Calculated properties

Within r²SCAN, YZnON [P3m1] is found to have a magnetic moment of 0.00 Bohr magnetons per atom.
the 1:1:1 Br/H/SiH3-terminated Si(111) surface (ε = +0.7%) was studied in VASP (PBE), where its grafting energy equals -0.242 eV per site, its depth of the valence band maximum below the vacuum level equals 4.94 eV and its χ equals 4.41 eV.
Within PET-OMat-S (machine-learned potential), C15 ZrMo2 [Fd-3m] (-2.4% biaxial strain in the (001) plane) is found to have an energy relative to the unstrained structure of 14.88 meV/atom and an average in-plane normal stress (+ tensile, − compressive) of -5.517 GPa.
Within PBEsol, AlBP2 [P3m1] (+1% biaxial strain in the (11-20) plane, other dimensions held) (remark: doubtful: the gap is so narrow that the bands may be inverted) is found to have a mh* (harmonic average over directions) of 0.402 m0.
Be2F5Tl [P31m] was studied in r2SCAN+rVV10, where its magnetic moment equals 0.00 Bohr magnetons per atom.
Within r²SCAN, rock-salt NTi (at 1.5 GPa) is found to have an electron-phonon resistivity at 300 K of 16.4 micro-ohm cm. When NTi (Fm-3m) at ambient pressure is measured, the resistivity is 25 μΩ cm (bulk).
CaSnTe2 [R-3m] was studied in HSE06, where its computed smallest direct gap equals 1.52 eV.
Within r2SCAN+U, CrO3Sb [R3m] is found to have a ρ_calc of 5.88 g/cc and an energy relative to competing phases of 131 meV/atom.
Within PBEsol, Al2BP3 [P3m1] (-1.6% biaxial strain in the (0001) plane) is found to have an a of 3.577 Å, a cell parameter along the c axis of 9.202 Å, a ρ_calc of 2.569 g/cc, an avg. NN distance rNN of 2.153 Å, a smallest first-neighbour distance of boron of 1.967 Å and a longest B–X distance (X = first-shell neighbor) of 2.151 Å.
AlB2-type B2Mo (at 16 GPa) was studied in PBEsol, where its computed energy band gap equals 0.00 eV. In experiments on B2Mo (hexagonal, P6/mmm) at ambient pressure, the band gap is 0 eV (metallic, no gap).
B2ClLaO4 [P-1] was studied in r²SCAN, where its mean atomic volume equals 13.6 A^3/atom. In experiments on B2ClLaO4 (P-1), the volume is 13.53 Å³/atom (diffraction).
Br3Cs3ORb2 [P4/mmm] was studied in r2SCAN+rVV10, where its computed energy band gap equals 1.09 eV.
Within PBEsol, Mo3Ti [P2/m] (remark: without LO-TO splitting) is found to have a highest Γ-point phonon frequency of 278 cm-1.
BGeLiO4 [I-4] was studied in r2SCAN+D3(BJ) (remark: doubtful), where its mh* (harmonic average over directions) equals 3.733 m0.
Within PBEsol, Ta2SnSiC4 [P3m1] (2 + 2 superlattice) is found to have an E_f of 0.36 eV per atom.
K2P2S6 [Immm] was studied in r2SCAN+rVV10 with independent particles and HSE06's gap, at 589 nm, where its Δn at 589 nm (for hν < direct Eg) equals 0.259 and its sub-direct-gap refractive index n(589 nm) equals 2.21.
Within G₀W₀@r2SCAN, AlKSe2 [I4/mcm] is found to have a minimum direct G0W0 band gap (r2SCAN starting point) of 4.82 eV and a ΔEg (direct minus fundamental, G0W0 from r²SCAN) of 0.03 eV.
O3PbTi [P4mm] (at 4 GPa) was studied in PBEsol, where its computed energy band gap equals 1.62 eV.
Within HSE06, CaO9Sr4 [I4/mmm] is found to have an electronic contribution to the dielectric constant of 3.05, a lowest optical phonon frequency at Γ of 53 cm-1 and an ω_max(Γ) with LO–TO splitting of 1024 cm-1.
F5H3Sr [P1] (gap: G0W0, wavelength: 150, thickness: 500) was studied in G₀W₀@r2SCAN, where its computed target G0W0 bandgap for the scissors-shifted spectrum equals 12.37 eV.
Within r²SCAN, GaGe2Y4 [I-42d] (remark: the magnetic order is undecided) is found to have a magnetic moment of 0.05 Bohr magnetons per atom.
MgGa4 [Cmmm] was studied in PBE, where its ρ_calc equals 5.34 g/cc, its energy relative to competing phases equals 19 meV/atom, its cohesive energy of the solid equals 2.46 eV per atom and its density of states at the Fermi level equals 0.35 per eV per atom.
Within PBE, B4Ni4Tm [P4_2/nmc] is found to have a ρ_calc of 8.37 g/cc and a density of states at the Fermi level of 0.67 per eV per atom.
Within r²SCAN, As3Cd2KMg2 [P-4m2] is found to have a mean atomic volume of 25.9 A^3/atom.
Within HSE06, Al3As5Ga3Sb [P3m1] (+1% biaxial strain in the (0001) plane) is found to have a computed energy band gap of 0.63 eV.
Hg2Y [P6/mmm] was studied in MS2, where its electronic density of states near the Fermi level (within about 0.2 eV) equals 0.595 states/eV per atom and its Fermi velocity averaged over the Fermi surface equals 6.029 10⁵ m/s.
BiO3Rh [R3m] was studied in r²SCAN, where its magnetic moment equals 0.00 Bohr magnetons per atom.
Ni3S4Se2 [P2_1/c] was studied in r²SCAN, where its relative mass taken up as O2 in the first step equals 27.7 %.
defect chalcopyrite Ga2MgSe4 was studied in HSE06, where its computed energy band gap equals 2.88 eV. Experimentally, it has a band gap of 2.96 eV (defect chalcopyrite-like, tetragonal, powder, 300 K, UV-Vis-NIR diffuse reflectance).
Within DD-r2SCANH with spin-orbit coupling, O6Rb4Sr [P-6] is found to have a computed energy band gap of 5.97 eV.
AlLi7Si2 [P2_1/m] was studied in PBE, where its ρ_calc equals 1.47 g/cc, its energy relative to competing phases equals -3 meV/atom, its cohesive energy of the solid equals 2.63 eV per atom and its density of states at the Fermi level equals 0.18 per eV per atom.
Within r²SCAN, Ca2Mn2O5 [Pbam] is found to have a ρ_calc of 4.41 g/cc, an energy relative to competing phases of 7 meV/atom and a cohesive energy of the solid of 5.41 eV per atom.